Computed values

At the HSE06+D3 level, MgAgAs-type HfNiSn shows a G (polycrystalline average) of 96.5 GPa, an E (polycrystalline average) of 239 GPa, an isotropic Poisson's ratio of 0.238, an elastic constant C11 of 293 GPa, an elastic constant C12 of 81.1 GPa and an elastic constant C13 of 81.1 GPa. When it is measured, the shear modulus is 65.9 GPa (half-Heusler, isotropic polycrystal, printed as c44, RUS), the Young's modulus is 161.1 GPa (half-Heusler, polycrystal, hot-pressed, RUS) and the Poisson's ratio is 0.223 (half-Heusler, polycrystal, RUS).
At the HSE06 level, Cr₃Si (Pm-3n, #223) shows a G (polycrystalline average) of 71.2 GPa, an E (polycrystalline average) of 171 GPa and an isotropic Poisson's ratio of 0.205. In the lab, Cr3Si (Pm-3n) shows a shear modulus of 137 GPa, a Young's modulus of 351 GPa and a Poisson's ratio of 0.286.
At the HSE06+D3 level, huanzalaite (MgWO₄) shows a G (polycrystalline average) of 73.5 GPa, an E (polycrystalline average) of 191 GPa, an isotropic Poisson's ratio of 0.298, an elastic constant C11 of 245 GPa, an elastic constant C12 of 108 GPa and an elastic constant C13 of 109 GPa.
According to rVV10, spinel CdCr2Se4 (Fd-3m) has a G (polycrystalline average) of 23.8 GPa, an E (polycrystalline average) of 63.8 GPa, an isotropic Poisson's ratio of 0.342, an elastic constant C11 of 87.7 GPa, an elastic constant C12 of 56.9 GPa and an elastic constant C13 of 56.9 GPa.
According to MS2, half-Heusler ZrCoSb (F-43m, #216) has a G (polycrystalline average) of 87.8 GPa, an E (polycrystalline average) of 220 GPa, an isotropic Poisson's ratio of 0.251, an elastic constant C11 of 296 GPa, an elastic constant C12 of 72.7 GPa and an elastic constant C13 of 72.7 GPa. Experimentally, it has a Young's modulus of 201 GPa.
At the HSE06 level, pyrope (Mg₃Al₂Si₃O₁₂) shows a G (polycrystalline average) of 90.1 GPa, an E (polycrystalline average) of 230 GPa, an isotropic Poisson's ratio of 0.277, an elastic constant C11 of 295 GPa, an elastic constant C12 of 111 GPa and an elastic constant C13 of 111 GPa. Experiment gives it a shear modulus of 89.6 GPa (pyrope, 298 K, Voigt-Reuss-Hill average), a Poisson's ratio of 0.274 (295 K, Voigt-Reuss-Hill average of measured elastic constants), a C11 of 296.2 GPa (garnet, Brillouin scattering) and a C12 of 111 GPa (pyrope, single crystal, 298 K, adiabatic).